Simulation summary

tetragonal B₂AlN₃ (I4̄m2, no. 119) by rSCAN → cell volume per atom 7.3 Å^3/atom
BiScKr2F6 (Fm-3m) by r2SCAN → cell volume per atom 16.8 Å^3/atom
Ga (Cmce), at 20 GPa by PBEsol → cell volume per atom 15.6 Å^3/atom [experiment: Ga (Cmce) at ambient pressure: volume 19.59 Å³/atom (diffraction)]
hexagonal LaCdSi (P6̄m2, no. 187) by r2SCAN → cell volume per atom 25.2 Å^3/atom
alpha-quartz SiO₂ (P3₂21, no. 154) by SCAN → cell volume per atom 12.6 Å^3/atom [experiment: volume 12.55 Å³/atom (diffraction)]
rhombohedral Li₅Cd₂ (R3̄m, no. 166) by PW91 → cell volume per atom 18.1 Å^3/atom
scheelite-type SrMoO4 (I41/a) by PBEsol → cell volume per atom 14.4 Å^3/atom [experiment: volume 14.71 Å³/atom (diffraction)]
orthorhombic CsLuMnTe₃ (Cmcm, no. 63) by r2SCAN → cell volume per atom 36.5 Å^3/atom
C15 CaAl₂ (Fd3̄m, no. 227) by optB88-vdW → cell volume per atom 21.4 Å^3/atom [experiment: volume 21.49 Å³/atom (diffraction)]
hexagonal LiCu₂ (P6/mmm, no. 191) by r2SCAN → cell volume per atom 12.3 Å^3/atom
tetragonal Ba₂CaPbTi₄O₁₂ (I4/mmm, no. 139) by MACE-MPA-0 (machine-learned potential) → cell volume per atom 12.6 Å^3/atom
monoclinic Na₂NiPdF₆ (P2₁/c, no. 14) by PBE → cell volume per atom 12.8 Å^3/atom